Calculated properties

HSE06 gives CSi5 (P3m1) (at 6 GPa) a density of states within about 0.2 eV of the Fermi level of 0.042 states/eV per atom.

SCAN predicts that Li2BaAsP (I4mm) has a mean electron effective mass of 0.41 electron masses.

HSE06 gives BaCu2Se2SiTe2 (P3121) a calculated band gap of 1.9 eV.

r2SCAN+rVV10 gives the (100) surface plane of C8H6Br2Cl2CuN4 (P21/c) (top layer Br, then Cl, from the bulk band edges) a surface electron affinity of 5.3 eV.

r2SCAN predicts that GeLa2Rh4Si3 (P-4m2) has an electrons per atom (filled shells, Ge 4s) of 1.3, a band centre from the Fermi level (filled shells, Ge 4s) of -9.14 eV, an electrons per atom (filled shells, Ge 4p) of 2.7, a band centre from the Fermi level (filled shells, Ge 4p) of -3.55 eV, an electrons per atom (filled shells, Si 3p) of 2.7 and a band centre from the Fermi level (filled shells, Si 3p) of -3.54 eV.

r2SCAN predicts that a complex of an Al vacancy defect and a Hf dopant on an Al site in rhombohedral lanthanum aluminate (remark: a level of Hf_Al–v_Al may be missing) has a binding energy (positive if they attract) (Hf_Al(+1) + v_Al(-3) → Hf_Al–v_Al(-2)) of 0.16 eV.

r2SCAN+rVV10 predicts that I2PPa2 (P-3m1) has a magnetisation of 0.084 T and a spin polarisation at Fermi level of -32 %.

r2SCAN with spin–orbit coupling gives holes in the valence band of PSY (Pnma) (remark: The undoped crystal's own electrons and holes change the coefficient by 10 μV/K or more up to 10¹⁹ per cm³ at 600 K and up to 10²⁰ at 900 K, and the second set's often at heavier doping and lower temperature too. Those values, of which some even have their sign reversed, hang on the gap, and on giving electrons and holes the same relaxation time. r2SCAN usually makes a gap too narrow. HSE06 gives these bands a gap of 0.89 eV) a Seebeck coefficient at 600 K (doping 1e+18 per cm³) of -143 μV/K, a Seebeck coefficient at 600 K (doping 1e+19 per cm³) of 447 μV/K, a Seebeck coefficient at 600 K (doping 1e+20 per cm³) of 305 μV/K and a Seebeck coefficient at 600 K (doping 1e+21 per cm³) of 133 μV/K.

r2SCAN with HSE06 band edges predicts that an O vacancy defect in YTa3O9 (yttrium tantalum oxide) (P21/m) (at (0.1, 0.25, 0.98), Wyckoff 2e, for the growth condition that minimizes the defect's E_f) (remark: further charges may be stable; By its imaginary polar vibration the perfect crystal would distort at 0 K, and these numbers are for the undistorted form) has a formation energy with Fermi level at valence band top (charge +2) of -7.15 eV and a formation energy with Fermi level at valence band top (charge +1) of -2.41 eV.

r2SCAN gives AlSnF5 (aluminum tin fluoride) (Immm) a mean electron effective mass of 0.80 electron masses.

r2SCAN+rVV10 predicts that InSe3 (indium selenide) (P1) (at a temperature of 300 K) has a lattice thermal conductivity within one 100 nm grain (a) of 1.7 W/(m K), a lattice thermal conductivity within one 100 nm grain (b) of 0.50 W/(m K) and a lattice thermal conductivity within one 100 nm grain (c) of 0.65 W/(m K).

r2SCAN+U gives FeO7SbSr3 (I4mm) a nearest neighbours (Sb–O) of 1.91 Å, a nearest neighbours (Fe–O) of 1.96 Å and a nearest neighbours (Sr–O) of 2.35 Å.

r2SCAN predicts that NbV2Ge (niobium vanadium germanide) (Ama2) has a calculated band gap of 0.0 eV.

r2SCAN+rVV10 predicts that the (10-10) surface plane of GaGeSb (P-3m1) (top layer half a plane of Ga, then GeSb) has a surface energy of 0.9 J/m².

HISS gives CsLaTe2 (cesium lanthanum telluride) (R3m) a mean electron effective mass of 0.55 electron masses.

r2SCAN+U predicts that Cr2O8P2Zn (C2/c) has an effective density of valence states at 300 K of 7.4e+20 per cm³, a distance to the next valence band of its spin of 0.00 eV and a distance to the valence top of the other spin of 0.51 eV.

r2SCAN+rVV10 predicts that IrS4 (P21/c) (at 600 K) (remark: metallic, and in good metals electrons carry most of the heat; the lattice part leaves out scattering by electrons, so may be too high) has a lattice thermal conductivity within one 100 nm grain (a) of 1.9 W/(m K), a lattice thermal conductivity within one 100 nm grain (b) of 5.0 W/(m K) and a lattice thermal conductivity within one 100 nm grain (c) of 6.4 W/(m K).

r2SCAN+rVV10 gives Bi2CaCu2O4Te2 (I4/mmm) a width of hyperbolic range of 0.21 eV and a mean interband ε2 from 800 to 2500 nm of 10.

r2SCAN+rVV10 predicts that Ag2TcCl6 (silver technetium chloride) (R-3) has a hole mass (in the ab plane) of 4.3 m_e and a hole mass (along c) of 3.2 m_e.

r2SCAN+rVV10 with HSE06 band edges predicts that P-6m2 TaN(10-10) on Ia-3 In2O3(110) (remark: this method failed a lab check: a barrier's change between two metals on one substrate) has an electron barrier of -0.49 eV and a hole barrier of 3.10 eV.

r2SCAN predicts that a-Si24.2Al16.8O30.1N28.9 (remark: a learned potential made the glass) has a static dielectric constant of 7.321.

r2SCAN+rVV10 gives Cl2NbS4Tl5 (Amm2) an energy above hull of 50 meV/atom, a cohesive energy of 3.66 eV/atom, a density of 5.95 g/cm³ and a formation energy with spin-orbit coupling of -0.802 eV/atom.

r2SCAN with HSE06 band edges predicts that a Zn dopant on an In site in CuMg2InS4 (copper magnesium indium sulfide) (I-42m) (in the growth regime where the defect forms most readily) (remark: further charges may be stable) has a formation energy with Fermi level in mid gap of 0.46 eV.

r2SCAN+rVV10 predicts that Rb2TlPuSe4 (rubidium thallium plutonium selenide) (P2/m) has a volume of 31 Å³ per atom.

r2SCAN gives La4CoBi intermetallic (C2/m) a states at Fermi level with spin-orbit coupling of 0.94 per eV per atom.

r2SCAN shifted to the HSE06 gap gives TlAgAu2F8 (thallium silver gold fluoride) (I-4) an onset of direct absorption at 1 per μm of 3.04 eV, a calculated onset above band gap of 0.02 eV, an onset of direct absorption at 10 per μm of 3.06 eV, a direct absorption at 589 nm of 0.00 per μm and an efficiency of an ideal solar cell 0.5 μm thick by direct absorption of 4.1 %.

BLYP gives GdPd3 intermetallic (Pm-3m) a lattice constant a of 4.233 Å. As measured, it has a = 4.092 Å (cubic AuCu3 type, 300 K, powder X-ray diffraction).

r2SCAN predicts that C3HgSi3 (Pm-3n) (temperature: 300) has a lattice thermal conductivity in its best direction at 300 K by the Boltzmann equation in r2SCAN of 81.86 W/(m K), a mean lattice thermal conductivity with one isotope of each element at 300 K by the Boltzmann equation in r2SCAN of 86.09 W/(m K), a share of the heat-carrying phonons' scattering that is by four-phonon collisions at 300 K by the Boltzmann equation in r2SCAN of 3.0 %, a free path beyond which half of the heat is carried at 300 K by the Boltzmann equation in r2SCAN of 748.8 nm, a lattice thermal conductivity along a at 300 K by the Boltzmann equation in r2SCAN of 81.86 W/(m K) and a lattice thermal conductivity along b at 300 K by the Boltzmann equation in r2SCAN of 81.86 W/(m K).

r2SCAN gives Cu2ZnMnS4 (I-42m) (at 300 K) a median free path (heat carriers) of 150 nm, a median speed (heat carriers) of 2.5 km/s and a median lifetime (heat carriers) of 58 ps.

r2SCAN+rVV10 gives La2ZnSe4 (lanthanum zinc selenide) (Fd-3m) a mean electron effective mass of 0.24 electron masses.

r2SCAN+rVV10 with HSE06 band edges gives a cubic YSe(100)/tetragonal Ba3In2O6(001) stack (remark: this method failed a lab check: a barrier's change between two metals on one substrate) an electron barrier of -0.64 eV and a hole barrier of 2.76 eV.

r2SCAN gives Zr2VRu5B2 (P4/mbm) a unscreened plasma energy of free electrons of 2.77 eV, a lowest plasmon of 22.88 eV, a sunlight absorbed by an opaque piece of 44 %, a daylight through a 10 nm film of 13 %, a width of hyperbolic range of 0.00 eV and a mean interband ε2 from 800 to 2500 nm of 20.